Q: What does HSE06 give for trigonal NbVW (No. 164)?
A: The computed energy gap is 0.00 eV.

Task: estimate the r2SCAN result for rhombohedral SrPd2CuGa4 (No. 166).
Answer: absorption cross section per unit volume of a small sphere in water from 400 to 700 nm 26 μm²/μm³ and absorption cross section per unit volume of a small sphere in water from 700 to 1350 nm 4.2 μm²/μm³

Task: estimate the r²SCAN+U result for triclinic Cs5Np2F12 (No. 2).
Answer: Fermi-level density of states 0.46 per eV per atom

Q: What does PET-MAD-S 1.6 (machine-learned potential) give for triclinic RbSnTe2S (No. 2)?
A: The average volume per atom is 37.3 Å³ per atom.

Task: estimate the r2SCAN result for RhPd3Sb2 (Ibam).
Answer: interband contribution to ε2 at 0.5 eV 31, interband contribution to ε2 at 0.75 eV 21, interband contribution to ε2 at 1 eV 34, interband contribution to ε2 at 1.25 eV 54, interband contribution to ε2 at 1.5 eV 29 and interband contribution to ε2 at 2 eV 18

Q: What does r2SCAN give for Ta3Fe4Ga (R-3m)?
A: The average volume per atom is 13.8 Å³ per atom.

Task: estimate the r²SCAN+rVV10 result for orthorhombic Ba2OI2 (No. 72).
Answer: computed direct band gap 3.40 eV and computed band gap with SOC 3.08 eV

Task: estimate the an estimate of Ce³⁺'s light (r²SCAN+U ΔSCF and a learned potential's force constants) result for BaCa(CO3)2 (P321).
Answer: estimated ΔE_Stokes(Ce³⁺) 0.33 eV and predicted full width at half maximum of each of the two Ce³⁺ emission sub-bands at 300 K 229 meV

Task: estimate the r²SCAN+U, scaled to measurement result for cubic Sr3Al2F12 (No. 230).
Answer: r²SCAN+U emission energy Eem of Mn²⁺ 2.26 eV

Task: estimate the r²SCAN+U result for the rhombohedral Mn2FeCr3O8(01-12) surface (No. 166) (remark: may be polar).
Answer: surface formation energy 1.65 J/m^2

Q: What does r²SCAN+rVV10 give for orthorhombic hydrogen selenide (No. 57)?
A: The mh* along b is 1.4 m0, the mh* along c is 1.9 m0 and the hole mass along the a-axis is 2.5 m0.

Q: What does r²SCAN+rVV10 give for trigonal tribarium diantimonide (No. 164) (300 K)?
A: The a-axis lattice thermal conductivity is 1.2 W/m·K, the lattice thermal conductivity along the b axis is 1.2 W/m·K and the c-axis phonon thermal conductivity kph is 1.1 W/m·K.

Q: What does r2SCAN give for monoclinic La4FeOS6 (No. 8) (300 K)?
A: The third- to second-order force ratio F3/F2 in percent at classical thermal displacements is 18, the four-phonon percentage of the total scattering rate of heat-carrying phonons is 15 and the percentage contribution of tunneling to thermal conductivity is 33.

Task: estimate the r²SCAN with HSE06 band edges result for NiZn on ZnTe(110) (remark: this method failed its lab check).
Answer: n-SBH 1.16 eV and p-SBH 0.80 eV

Task: estimate the r2SCAN result for tetragonal Ba3PbMgUO9 (No. 129).
Answer: stabilization energy due to electron self-trapping 0.08 eV and depth of the electron polaron state below the conduction band minimum 0.83 eV

Q: What does r2SCAN give for Tb3O2(SeO3)2Cl (Pnma) (remark: 4f levels left out)?
A: The hull distance is 0.0 meV per atom and the mass density is 6.05 g cm⁻³.

Task: estimate the HSE12s result for Cs2Cu2SSe (Amm2).
Answer: computed lowest direct bandgap 2.950 eV and hole effective mass mh* harmonically averaged over directions 0.996 m0

Q: What does r2SCAN give for a Hf-for-Nb substitution in C14 NbCo2 (1-in-12 replacement)?
A: The length of lattice vector a is 4.803 Å, the c is 7.869 Å, the mean distance between the dopant and its 16 nearest neighbours is 2.861 Å and the volume change per atom is 0.039 %.

Q: What does r2SCAN give for tetragonal Ca2MgPt4Zn3 (No. 115)?
A: The electronic density of states N(EF) with SO coupling is 0.31 per eV per atom and the cohesive energy with SOC is 3.84 eV atom⁻¹.

Task: estimate the HSE06 result for monoclinic Ba2YGaO5 (No. 14).
Answer: computed energy gap 5.20 eV

Task: estimate the r2SCAN result for Ba2GdRuO5N (I4mm) (remark: the magnetic order is undecided).
Answer: largest atomic magnetic moment 6.77 Bohr magnetons, magnetization 0.00 T and ferromagnetic stabilization energy relative to the lowest competing magnetic order -1 meV per magnetic atom

Q: What does r²SCAN+rVV10 give for the (010) surface of Be4PoTe3 (Pmn21)?
A: The surface formation energy is 0.49 J/m^2.

Task: estimate the r²SCAN with HSE06 band edges result for a H interstitial defect in orthorhombic BaRh2Ge4S6 (No. 61) (remark: further charges may be stable).
Answer: E(1+/1-) - E_VBM 1.40 eV and E_CBM - E(1+/1-) 0.66 eV

Task: estimate the HISS result for orthorhombic RuAl7 (No. 65).
Answer: average volume per atom 14.9 Å³ per atom